Q: What does r2SCAN give for Ac2Cu in R-3m?
A: The maximum on-site magnetic moment is 0.24 Bohr magnetons, the magnetization is 0.00 T and the magnitude of the spin polarization at the Fermi level is 0.0 %.

Q: What does r²SCAN+rVV10 give for BaMnON in P31?
A: The maximum on-site magnetic moment is 3.08 Bohr magnetons, the magnetization is 0.00 T and the E(lowest non-FM order) − E(FM) is -24 meV per magnetic atom.

Q: What does PBEsol give for BaTi2Se4 in P2/m (remark: the magnetic order is undecided)?
A: The maximum on-site magnetic moment is 0.26 Bohr magnetons, the magnetization is 0.03 T, the magnitude of the spin polarization at the Fermi level is 28 % and the E(lowest non-FM order) − E(FM) is 3 meV per magnetic atom.

In experiments on Co3Pt (hexagonal, P63/mmc), the saturation magnetisation is 1.382 T.
Q: What does r2SCAN give for Co3Pt in Pm-3m?
A: The maximum on-site magnetic moment is 2.12 Bohr magnetons, the magnetization is 1.52 T, the magnitude of the spin polarization at the Fermi level is 67 % and the E(lowest non-FM order) − E(FM) is 165.2 meV per magnetic atom.

Task: estimate the r2SCAN result for Mn3IrH in P-4m2.
Answer: maximum on-site magnetic moment 3.27 Bohr magnetons, magnetization 0.00 T, magnitude of the spin polarization at the Fermi level 0.0 % and E(lowest non-FM order) − E(FM) -346.2 meV per magnetic atom

Task: estimate the r2SCAN result for BaCu6O8 in Fm-3m (remark: the magnetic order is undecided).
Answer: maximum on-site magnetic moment 0.37 Bohr magnetons, magnetization 0.00 T, magnitude of the spin polarization at the Fermi level 62 % and E(lowest non-FM order) − E(FM) -5 meV per magnetic atom

Task: estimate the r2SCAN result for MgMn3S4 in Pm-3m.
Answer: maximum on-site magnetic moment 4.31 Bohr magnetons, magnetization 0.00 T and E(lowest non-FM order) − E(FM) -111 meV per magnetic atom

Q: What does r2SCAN give for Na5MnS4 in P-42m?
A: The maximum on-site magnetic moment is 3.92 Bohr magnetons, the magnetization is 0.20 T, the magnitude of the spin polarization at the Fermi level is 100 % and the E(lowest non-FM order) − E(FM) is 35 meV per magnetic atom.

Task: estimate the r2SCAN result for NbVF6 in P-1.
Answer: maximum on-site magnetic moment 2.11 Bohr magnetons, magnetization 0.40 T and E(lowest non-FM order) − E(FM) 5 meV per magnetic atom

Task: estimate the PBE result for Fe5Co2Ge in Fmmm.
Answer: maximum on-site magnetic moment 2.68 Bohr magnetons, magnetization 1.84 T, magnitude of the spin polarization at the Fermi level 24 % and E(lowest non-FM order) − E(FM) 137 meV per magnetic atom

Task: estimate the r²SCAN+U result for CuCoF6 in C2/m.
Answer: maximum on-site magnetic moment 3.07 Bohr magnetons

Q: What does r²SCAN+U give for NaSrFeIrO6 in R3?
A: The maximum on-site magnetic moment is 3.89 Bohr magnetons, the magnetization is 0.00 T and the E(lowest non-FM order) − E(FM) is -1 meV per magnetic atom.

Q: What does r²SCAN+rVV10 give for Y2Ru2I in P63/mmc (remark: the magnetic order is undecided)?
A: The maximum on-site magnetic moment is 0.43 Bohr magnetons, the magnetization is 0.09 T, the magnitude of the spin polarization at the Fermi level is 5 % and the E(lowest non-FM order) − E(FM) is 0.0 meV per magnetic atom.

As measured, MnSb2 (Pnnm) has an ordered moment of 2.7 μB (for Mn, 4 K, powder neutron diffraction).
Q: What does r2SCAN give for marcasite-type MnSb2?
A: The maximum on-site magnetic moment is 3.55 Bohr magnetons, the magnetization is 0.00 T, the magnitude of the spin polarization at the Fermi level is 0.0 % and the E(lowest non-FM order) − E(FM) is -8 meV per magnetic atom.

Task: estimate the r2SCAN result for Cu2CrOsO6 in R3 (remark: the magnetic order is undecided).
Answer: maximum on-site magnetic moment 2.26 Bohr magnetons, magnetization 0.23 T, magnitude of the spin polarization at the Fermi level 99 % and E(lowest non-FM order) − E(FM) -18.7 meV per magnetic atom

Q: What does r2SCAN give for KOs(PO4)2 in C2/m?
A: The maximum on-site magnetic moment is 1.30 Bohr magnetons, the magnetization is 0.00 T and the E(lowest non-FM order) − E(FM) is -66.8 meV per magnetic atom.

Q: What does r2SCAN give for Gd5Ru2O12 in C2/m?
A: The maximum on-site magnetic moment is 6.87 Bohr magnetons and the magnetization is 0.00 T.

Task: estimate the r2SCAN result for LiCrVF6 in R3.
Answer: maximum on-site magnetic moment 2.53 Bohr magnetons, magnetization 0.68 T and E(lowest non-FM order) − E(FM) 1 meV per magnetic atom

Q: What does r2SCAN give for Sc2CoRh in Fm-3m?
A: The maximum on-site magnetic moment is 1.28 Bohr magnetons, the magnetization is 0.00 T, the magnitude of the spin polarization at the Fermi level is 0.0 % and the E(lowest non-FM order) − E(FM) is -47.5 meV per magnetic atom.

When MnO (rocksalt with rhombohedral distortion below the Neel temperature, Fm-3m) is measured, the ordered moment is 4.892 μB (for Mn).
Task: estimate the r²SCAN+U result for MnO in P63/mmc.
Answer: maximum on-site magnetic moment 4.24 Bohr magnetons, magnetization 0.00 T and E(lowest non-FM order) − E(FM) -89 meV per magnetic atom

Q: What does r²SCAN+rVV10 give for Gd8O8Br3 in C2/m?
A: The maximum on-site magnetic moment is 6.91 Bohr magnetons, the magnetization is 0.00 T and the E(lowest non-FM order) − E(FM) is -8 meV per magnetic atom.

Q: What does r2SCAN give for Y2CF in P-3m1?
A: The maximum on-site magnetic moment is 0.05 Bohr magnetons, the magnetization is 0.00 T, the magnitude of the spin polarization at the Fermi level is 0.0 % and the E(lowest non-FM order) − E(FM) is -40 meV per magnetic atom.

Q: What does r²SCAN+U give for Mn4FeCr3F20 in P-1?
A: The maximum on-site magnetic moment is 4.17 Bohr magnetons, the magnetization is 0.77 T and the E(lowest non-FM order) − E(FM) is -22 meV per magnetic atom.

Task: estimate the r²SCAN+U result for LiCo3O6 in C2/m.
Answer: maximum on-site magnetic moment 1.04 Bohr magnetons, magnetization 0.00 T and E(lowest non-FM order) − E(FM) -19 meV per magnetic atom

Q: What does PBE give for VMo2S4 in C2/m?
A: The maximum on-site magnetic moment is 1.67 Bohr magnetons, the magnetization is 0.00 T and the magnitude of the spin polarization at the Fermi level is 0.0 %.

Task: estimate the r²SCAN+U result for KSrCrF6 in I-4 (remark: the magnetic order is undecided).
Answer: maximum on-site magnetic moment 2.38 Bohr magnetons, magnetization 0.27 T and E(lowest non-FM order) − E(FM) 0.0 meV per magnetic atom

Task: estimate the r2SCAN result for Y2Co15Ni2 in R-3m.
Answer: maximum on-site magnetic moment 1.91 Bohr magnetons, magnetization 1.29 T, magnitude of the spin polarization at the Fermi level 65 % and E(lowest non-FM order) − E(FM) 138 meV per magnetic atom

Q: What does r2SCAN give for NaNi2FeO6 in Cmcm?
A: The maximum on-site magnetic moment is 1.62 Bohr magnetons, the magnetization is 0.10 T, the magnitude of the spin polarization at the Fermi level is 100 % and the E(lowest non-FM order) − E(FM) is 41 meV per magnetic atom.

Task: estimate the r²SCAN+rVV10 result for Li2NiN in P6/mmm (remark: the magnetic order is undecided).
Answer: maximum on-site magnetic moment 0.07 Bohr magnetons, magnetization 0.02 T, magnitude of the spin polarization at the Fermi level 4 % and E(lowest non-FM order) − E(FM) 0.0 meV per magnetic atom

Q: What does r2SCAN give for CaFe2F6 in P-31m?
A: The maximum on-site magnetic moment is 3.45 Bohr magnetons, the magnetization is 0.00 T and the E(lowest non-FM order) − E(FM) is -1 meV per magnetic atom.

Task: estimate the r2SCAN result for Fe2GaGe in I4/mmm.
Answer: maximum on-site magnetic moment 2.77 Bohr magnetons, magnetization 1.16 T and magnitude of the spin polarization at the Fermi level 51 %

Q: What does r2SCAN give for V2W in P-3m1?
A: The maximum on-site magnetic moment is 0.18 Bohr magnetons, the magnetization is 0.10 T, the magnitude of the spin polarization at the Fermi level is 12 % and the E(lowest non-FM order) − E(FM) is 0.0 meV per magnetic atom.